DFT results

Measurements on CuBr (F-43m) find a bulk modulus of 36.6 GPa (powder, high-pressure neutron diffraction). Calculations on gamma-CuBr (space group F-43m) with PET-OMAD-S (machine-learned potential) yield a bulk modulus B of 54 GPa.
With DFT-r2SCAN, we obtain for Pd6 Sr2 Tl1 (space group C2/m) a bulk modulus B of 90 GPa.
Calculations on Cu2 Si2 Sr1 (space group I4/mmm) with DFT-PBEsol yield a bulk modulus B of 95 GPa.
With r2SCAN+rVV10, we obtain for O7 Pb2 Si2 Tl2 (space group P-3m1) a bulk modulus B of 54 GPa.
Calculations on Sn3WO8 (space group Immm) with PET-OMAD-S (machine-learned potential) yield a bulk modulus B of 146 GPa.
Calculations on As2 Eu1 K1 Pt2 (space group P-3m1) with PET-OMat-S (machine-learned potential) yield a bulk modulus B of 50 GPa.
With DFT-r2SCAN, we obtain for CuAl (space group P63/mmc) a bulk modulus B of 123 GPa.
With r2SCAN+rVV10, we obtain for Cl2 Hg1 (space group Pnma) a bulk modulus B of 18 GPa.
With DFT-PBEsol, we obtain for Cu2 Li1 (space group P6/mmm) a bulk modulus B of 89 GPa.
With DFT-r2SCAN, we obtain for GdScAl2 (space group Fm-3m) a bulk modulus B of 70 GPa.
Calculations on Al1 Ir2 W1 (space group P4/mmm) with DFT-PBEsol yield a bulk modulus B of 297 GPa.
With DFT-r2SCAN, we obtain for Tm1 Zn3 (space group Pnma) a bulk modulus B of 86 GPa.
Calculations on Al1 Mg1 Si1 (space group P4/nmm) with DFT-r2SCAN yield a bulk modulus B of 71 GPa.
With DFT-r2SCAN, we obtain for W2CoIr4Ga (space group P4/mmm) a bulk modulus B of 291 GPa.
With PET-MAD-S 1.6 (machine-learned potential), we obtain for SnSi5C6 (space group P3m1) a bulk modulus B of 196 GPa.
With DFT-r2SCAN, we obtain for Ca1 N2 Si1 (space group Pna21) a bulk modulus B of 142 GPa.
Calculations on HfGeN2 (space group R3m) with DFT-PBEsol yield a bulk modulus B of 165 GPa.
With DFT-PBEsol, we obtain for As1 B3 P1 Sb1 (space group Imm2) a bulk modulus B of 135 GPa.
Calculations on TaRu3 (space group P63/mmc) with DFT-PBE yield a bulk modulus B of 276 GPa.
With r2SCAN+rVV10, we obtain for Rb2TaNF4 (space group P4mm) a bulk modulus B of 29 GPa.
With DFT-r2SCAN, we obtain for ScAl2N3 (space group Cmc21) a bulk modulus B of 185 GPa.
Calculations on ordered CdS0.5Se0.5 (space group P3m1) with DFT-PBEsol yield a bulk modulus B of 56 GPa.
Calculations on NiCu2Al (space group P2/m) with DFT-PBEsol yield a bulk modulus B of 164 GPa.
With DFT-PBEsol, we obtain for AlBN2 (space group R3m) (-2% biaxial strain in the (11-20) plane) a bulk modulus B of 278 GPa.